Simulation summary

orthorhombic Zr2Pd3Pt3 (Pmmm) / DFT (r2SCAN) / average interband contribution to Im(ε) in the 800–2500 nm range: 12
triclinic C13H9CuN3O3S2 (P-1) / r2SCAN+rVV10 / magnetic polarization J: 0.035 T
orthorhombic CuHg2CdGaTe5 (C2221) / hybrid DFT (HSE06) / calculated bandgap: 0.76 eV
trigonal YRhTeO6 (P-31c) / r2SCAN + spin-orbit coupling / VB spin splitting: 0.00 meV / linear-in-k valence-band spin-splitting parameter: 0.00 eV Å / CB spin splitting: 0.00 meV / conduction band spin splitting parameter α_c: 0.00 eV Å
monoclinic PbS5 (P21/m) / evGW0 from r2SCAN / lowest direct quasiparticle bandgap at the evGW₀ level: 1.00 eV
trigonal Ba3SrRh2O9 (P-3m1) / DFT (r2SCAN) / magnetic Curie temperature: 259 K / MFA critical temperature T_c: 560 K / Curie–Weiss temperature: 560 K / spin wave (SW) bandwidth W_SW: 287 meV
monoclinic SrGa4O7 (C2/c), under uniaxial strain of -0.8% in the [001] direction / DFT (PBEsol) (remark: without LO-TO splitting) / highest phonon wavenumber at q = 0 (without LO–TO splitting): 801 cm-1
monoclinic Tl2ReI2Br4 (C2/m) / r2SCAN + spin-orbit coupling / magneto-crystalline anisotropy energy density K_MCA: 0.19 MJ/m³ / magnetocrystalline anisotropy energy: 0.34 meV per magnetic atom
W / hybrid DFT (HSE06) / V/N: 15.8 Å3/atom [experiment: volume = 15.85 Å³/atom (diffraction)]
tetragonal La5Au2Bi (I4/mcm) / DFT (r2SCAN) / main component V_zz of the EFG tensor at Bi: -10.8 ×10²¹ V/m² / EFG asymmetry parameter η at the Bi site: 0.00 / magnitude of the Bi quadrupole coupling constant: 110 MHz / max. NQR freq. (Bi): 18.3 MHz
CrB-type ScSi / DFT (r2SCAN) / frequency of the lowest Γ-point optical mode (negative values denote imaginary frequencies): 191.9 cm-1
(10-11) palmierite-type Ba3V2O8 surface / r2SCAN+rVV10 / γ_surf: 0.82 J/m²
(20-23) Cr2AlC MAX phase surface, spin polarization neglected / DFT (PBEsol) / γ_surf: 2.59 J/m²
orthorhombic LaMn2N3 (Immm) / DFT (r2SCAN) / V/N: 11.8 Å3/atom
tetragonal Cu2CoSnS4 (I-42m) / DFT (r2SCAN) (remark: not the ground state) / maximum atom-resolved spin moment: 2.319 μB
non-crystalline Co–B (83 at.% Co and 17 at.% B) / DFT (r2SCAN) (remark: a learned potential made the glass; some cells are partly ordered; this method failed its lab check) / phonon thermal conductivity at 300 K: 1 W/mK